Computed values

Calculations on BaGaAlO4 (space group #5) with r²SCAN yield a static dielectric constant of 11. Calculations on VO2F (space group #62) with r2SCAN+rVV10 yield a mean Bader charge on vanadium atoms of 2.36 e, a mean Bader charge on oxygen atoms of -0.90 e and a mean Bader charge on fluorine atoms of -0.56 e. Calculations on Bi4SiSe7 (space group P-3m1) with r2SCAN+rVV10 yield a nearest-neighbour Si–Se distance of 2.78 Å and a nearest-neighbour Bi–Se distance of 2.84 Å. Calculations on Ba9Sn3N2 (space group #164) with r²SCAN yield a real part of the relative permittivity at 633 nm of 12 and an Im(ε) at 633 nm of 15. Calculations on Ra3GaN3 (space group #176) with HSE06 yield a calculated min. direct gap of 0.57 eV, a calculated band gap in the presence of spin-orbit coupling of 0.47 eV and a calculated direct gap Eg,dir with spin-orbit coupling included of 0.57 eV. With r2SCAN+rVV10, we obtain for BaCaNi (space group #12) a layer-to-layer distance in the crystal of 7.96 Å and a min. interlayer contact length of 4.22 Å. Calculations on BaSr2CaTe4 (space group P2/m) with r2SCAN+rVV10 yield a modulus of elasticity in shear of 22.4 GPa, a tensile modulus of 55.7 GPa, a Poisson ratio of 0.25, a crystallographic density Dx of 4.79 g/cm³, a modulus of hydrostatic compression of 36.5 GPa and a universal anisotropy index (5G_V/GR + KV/KR − 6) of 1.1. Calculations on CsCuZrSe3 (space group #63) with r2SCAN+rVV10 yield a volume per atom of 26 Å3/atom. Experiment gives CsCuZrSe3 (Cmcm) a volume of 26.32 Å³/atom (153 K, diffraction). Calculations on TiRuRhAl (space group F-43m) with r2SCAN + SOC (remark: The undoped crystal's own electrons and holes change the coefficient by 10 μV/K or more up to 10¹⁹ per cm³ at 300 K, up to 10²⁰ at 600 K and up to 10²⁰ at 900 K, and the second set's often at heavier doping and lower temperature too. Those values, of which some even have their sign reversed, hang on the gap, and on giving electrons and holes the same relaxation time. HSE06 gives these bands a gap of 0.45 eV) yield an intrinsic S at 300 K of -47 uV/K, an intrinsic S at 600 K of -21 uV/K and an intrinsic S at 900 K of 0 uV/K. With r2SCAN+rVV10, we obtain for Tl2HfSnS5 (space group #36) an average QTAIM atomic volume of Tl of 28.9 Å^3, an average QTAIM atomic volume of Hf of 13.0 Å^3, an average QTAIM atomic volume of Sn of 18.0 Å^3 and an average QTAIM atomic volume of S of 29.0 Å^3. With r2SCAN+D4, we obtain for TaSe2 (space group P-62c) a volume per atom of 24 Å3/atom. When TaSe2 (P63/mmc) is measured, the volume is 21.75 Å³/atom (diffraction). With PBE0, we obtain for a Li_i-Mg_Hf pair in monoclinic HfO2 (remark: the host may rearrange around Mg_Hf–Li_i(+1)) a (+/-) thermodynamic transition level above the valence band edge of 1.37 eV.